Computed values

## orthorhombic CuNiF₄ in Cmmm
r2SCAN+U results
effective mass of electrons: 2.20 m₀

## rock-salt cesium fluoride in Fm-3m
BLYP results
volume: 30.0 Å3/atom
measured: volume = 27.11 Å³/atom (diffraction)